DFT results

According to r2SCAN+U, Sr3CuFe2O8 (Pmm2, No. 25) has an energy above the ground-state hull of 22 meV/atom, a DOS at EF of 0.10 per eV per atom, an unrenormalized Sommerfeld coefficient γ0 of 3.4 mJ/(mol K²) and a density of 5.53 g cm⁻³. At the DFT-r2SCAN level, YIr2Ga3 (Cmcm, No. 63) shows an energy above the ground-state hull of 62 meV/atom, an atomization energy per atom of 5.20 eV per atom, a DOS at EF of 0.33 per eV per atom, an unrenormalized Sommerfeld coefficient γ0 of 4.74 mJ/(mol K²), a density of 10.93 g cm⁻³ and a DFT+SOC formation energy of -0.703 eV per atom. According to DFT-r2SCAN, HfCu7Al5 (Imm2, No. 44) has an energy above the ground-state hull of 16 meV/atom, an atomization energy per atom of 4.27 eV per atom, a DOS at EF of 0.26 per eV per atom, an unrenormalized Sommerfeld coefficient γ0 of 8.1 mJ/(mol K²), a density of 7.20 g cm⁻³ and a DFT+SOC formation energy of -0.297 eV per atom. At the r2SCAN+rVV10 level, K2LaPaTe4 (P2/m, No. 10) shows an energy above the ground-state hull of 23 meV/atom, an atomization energy per atom of 4.30 eV per atom, a DOS at EF of 0.28 per eV per atom, an unrenormalized Sommerfeld coefficient γ0 of 5.20 mJ/(mol K²), a density of 5.36 g cm⁻³ and a DFT+SOC formation energy of -1.419 eV per atom. According to DFT-r2SCAN, AlNbO4 (aluminium niobate) (P2/c, No. 13) has a Cv (T = 50 K) of 7.2 J/(mol K), a Cv (T = 100 K) of 29.4 J/(mol K), a Cv (T = 200 K) of 76.2 J/(mol K), a Cv (T = 298 K) of 104.4 J/(mol K), a Cv (T = 600 K) of 135.0 J/(mol K) and a Cv (T = 1000 K) of 144.0 J/(mol K). As measured, AlNbO4 (C2/m) has a heat capacity of 98.88 J/(mol K) (polycrystal, 273 K, DSC). According to DFT-r2SCAN, ordered Zr0.25Ti0.75Ni3 (P4/mmm, No. 123) has an energy above the ground-state hull of 31 meV/atom, an atomization energy per atom of 5.15 eV per atom, a DOS at EF of 0.19 per eV per atom, an unrenormalized Sommerfeld coefficient γ0 of 1.80 mJ/(mol K²) and a density of 8.29 g cm⁻³. At the r2SCAN+rVV10 level, Cs2KBP2 (C2/m, No. 12) shows a Cv (T = 50 K) of 72.6 J/(mol K), a Cv (T = 100 K) of 102.6 J/(mol K), a Cv (T = 200 K) of 124.8 J/(mol K), a Cv (T = 298 K) of 133.8 J/(mol K), a Cv (T = 600 K) of 143.4 J/(mol K) and a Cv (T = 1000 K) of 147.0 J/(mol K). According to DFT-r2SCAN, TaCoRh (P63/mmc, No. 194) has an energy above the ground-state hull of 50 meV/atom, an atomization energy per atom of 6.38 eV per atom, a DOS at EF of 0.48 per eV per atom, an unrenormalized Sommerfeld coefficient γ0 of 3.42 mJ/(mol K²), a density of 13.79 g cm⁻³ and a DFT+SOC formation energy of -0.340 eV per atom. At the DFT-r2SCAN level, TaPt2Zn2 (Cmmm) shows an energy above the ground-state hull of 96 meV/atom, an atomization energy per atom of 4.95 eV per atom, a DOS at EF of 0.31 per eV per atom, an unrenormalized Sommerfeld coefficient γ0 of 3.70 mJ/(mol K²), a density of 15.6 g cm⁻³ and a DFT+SOC formation energy of -0.485 eV per atom. According to PBEsol+DMFT, PtNi3 (R-3m, No. 166) has a Sommerfeld coefficient γ of 40.84 mJ/(mol K²). At the DFT-r2SCAN level, Ag2Cr2SbS6 (C2/m, No. 12) shows a Cv (T = 50 K) of 67 J/(mol K), a Cv (T = 100 K) of 140 J/(mol K), a Cv (T = 200 K) of 220 J/(mol K), a Cv (T = 298 K) of 248 J/(mol K), a Cv (T = 600 K) of 267 J/(mol K) and a Cv (T = 1000 K) of 272 J/(mol K). According to PBEsol+DMFT, the (001) surface of Ti2NbPt3 (Imma) (5.9 Å film) has a Sommerfeld coefficient γ of 14.580 mJ/(mol K²).